DFT results

## thallium cadmium bromide Tl6CdBr8 [Fm-3m]
r2SCAN+rVV10 results
magnetic moment: 0.00 μB per atom

## CaBiF5 [C2/c]
r2SCAN results
energy above hull: 137 meV/atom
cohesive energy: 4.43 eV/atom
density: 4.39 g/cm³
formation energy with spin-orbit coupling: -3.089 eV/atom

## Co3Cu3Te2O12 [I2_13]
r2SCAN+U results
electron effective mass: 7.10 electron masses

## MoP2O8 [P2_12_12], p-type transport
r2SCAN with spin–orbit coupling results
remark: The holes are so heavy that they may hop rather than move in bands, which the calculation assumes
Seebeck coefficient at 300 K (doping 1e+18 per cm³): 789 μV/K
Seebeck coefficient at 300 K (doping 1e+19 per cm³): 590 μV/K
Seebeck coefficient at 300 K (doping 1e+20 per cm³): 392 μV/K
Seebeck coefficient at 300 K (doping 1e+21 per cm³): 193 μV/K

## scandium manganese carbide ScMn3C [Pm-3m]
r2SCAN with spin–orbit coupling results
magnetic anisotropy constant: -0.78 MJ/m³
magnetic anisotropy energy: -0.11 meV per magnetic atom

## Pb3Te2S [Immm]
r2SCAN+rVV10 results
distance to the next valence band: 0.35 eV

## fluckite (CaMn(HAsO4)2·2H2O)
r2SCAN+U+rVV10 results
distance to the next valence band of its spin: 0.02 eV

## intermetallic Cu3In2Bi [Amm2], at 5 GPa
PBEsol results
density of states within about 0.2 eV of the Fermi level: 0.326 states/eV per atom

## WMo3Se8 [P-6m2]
r2SCAN+rVV10 results
vibrational free energy (50 K): 37 meV/atom
vibrational free energy (100 K): 34 meV/atom
vibrational free energy (200 K): 19 meV/atom
vibrational free energy (298 K): -6 meV/atom
vibrational free energy (600 K): -126 meV/atom
vibrational free energy (1000 K): -345 meV/atom

## CuScOS [R-3m]
r2SCAN+rVV10 results
volume: 13.5 Å³ per atom

## Cu2HfSe3 [P21/m]
r2SCAN+rVV10 results
gap slope with pressure: -31.2 meV/GPa
calculated gap slope with log volume: 0.81 eV
calculated least direct gap slope with log volume: 0.63 eV
hydrostatic bulk modulus: 26.0 GPa

## barium magnesium antimonide Ba2Mg2Sb3 [C2/m], p-type transport
HSE06 with spin–orbit coupling results
Seebeck coefficient at 300 K (doping 1e+18 per cm³): 497 μV/K
Seebeck coefficient at 300 K (doping 1e+19 per cm³): 299 μV/K
Seebeck coefficient at 300 K (doping 1e+20 per cm³): 109 μV/K

## Ir2LaB2C [I4/mmm]
r2SCAN results
states at Fermi level with spin-orbit coupling: 0.38 per eV per atom
cohesive energy with spin-orbit coupling: 6.74 eV/atom

## K3Br2ClF6 [C2/m]
PET-MAD-S 1.6 (machine-learned potential) results
formation energy: -1.91 eV per atom

## lanthanum yttrium indium oxide LaY3In4O12 [Pm]
r2SCAN results
mean distance from La to its 8 nearest neighbours: 2.615 Å
mean distance from Y to its 8 nearest neighbours: 2.516 Å

## Cs3AsTe3 [C2/m]
r2SCAN+rVV10 results
hole mass (at 18° from [101]): 0.61 m_e
hole mass (along b): 1.3 m_e
hole mass (at 15° from [10−1]): 24 m_e

## cobalt nickel telluride CoNi2Te2 [Ibam]
r2SCAN results
formation energy: -0.02 eV per atom

## potassium yttrium copper sulfide KY2CuS4 [Cmcm]
r2SCAN with spin–orbit coupling results
valence spin splitting: 0.00 meV
valence spin splitting coefficient α: 0.00 eV Å
conduction spin splitting: 0.00 meV
conduction spin splitting coefficient α: 0.00 eV Å

## intermetallic TaW2 [Fmmm]
r2SCAN results
reflectance (450 nm): 51 %
reflectance (550 nm): 54 %
reflectance (633 nm): 58 %
reflectance (650 nm): 59 %

## Au2GaSb [R3m]
r2SCAN results
electrons per atom (filled shells, Au 5d): 9.6
band centre from the Fermi level (filled shells, Au 5d): -5.02 eV
electrons per atom (filled shells, Ga 4s): 1.5
band centre from the Fermi level (filled shells, Ga 4s): -6.12 eV
electrons per atom (filled shells, Ga 4p): 2.0
band centre from the Fermi level (filled shells, Ga 4p): -4.20 eV

## LaMg3(110)/MgO(100) Schottky contact
r2SCAN+rVV10 with HSE06 band edges results
remark: this method failed a lab check: a barrier's change between two metals on one substrate
electron barrier: 2.39 eV
hole barrier: 4.31 eV

## HfSiSe [P4/nmm]
PBEsol with spin–orbit coupling results
superconducting temperature at other mu star (0.10): 0.00 K
superconducting temperature at other mu star (0.16): 0.00 K

## magnesium manganese telluride MgMnTe2 [P-4m2]
r2SCAN+rVV10 and PBEsol+U results
strongest infrared line: 239 cm-1
strongest infrared line's intensity: 343 km/mol
total infrared intensity: 802 km/mol
highest polar longitudinal frequency: 292 cm-1

## ZnCuP2O7 [P1]
r2SCAN results
lowest optical phonon at the zone centre (negative if imaginary): 76.74 cm⁻¹

## intermetallic Zr3Al2 [P4_2/mnm]
r2SCAN results
vibrational free energy (50 K): 36 meV/atom
vibrational free energy (100 K): 32 meV/atom
vibrational free energy (200 K): 16 meV/atom
vibrational free energy (298 K): -11 meV/atom
vibrational free energy (600 K): -136 meV/atom
vibrational free energy (1000 K): -361 meV/atom

## sodium lithium indium phosphide NaLi2InP2 [P-3m1]
PBEsol results
volume: 17.7 Å³ per atom

## CoGe2 [Cmce]
r2SCAN results
rms displacement along one axis at 298 K (Co): 0.070 Å
rms displacement along one axis at 298 K (Ge): 0.073 Å

## WC-type NbN [P-6m2], at 2.5 GPa
PBEsol results
volume: 10.6 Å³ per atom
observed: NbN (P-6m2) at ambient pressure: volume 10.44 Å³/atom (diffraction)

## titanium tin selenide TiSn2Se6 [C2/m]
rVV10 results
lowest optical phonon at the zone centre (negative if imaginary): -91.24 cm⁻¹

## nickel gallium sulfide NiGa2S4 [C2]
r2SCAN results
energy above hull: 54 meV/atom
cohesive energy: 3.85 eV/atom
density: 3.78 g/cm³

## lanthanum tantalum nitride La3Ta2N6 [I4/mmm]
r2SCAN results
reflectance (450 nm): 27 %
reflectance (550 nm): 28 %
reflectance (633 nm): 23 %
reflectance (650 nm): 23 %

## intermetallic BaPtInSn2 [Imm2]
r2SCAN results
nearest neighbours (Pt–Sn): 2.64 Å
nearest neighbours (Pt–In): 2.72 Å
nearest neighbours (Ba–Sn): 3.58 Å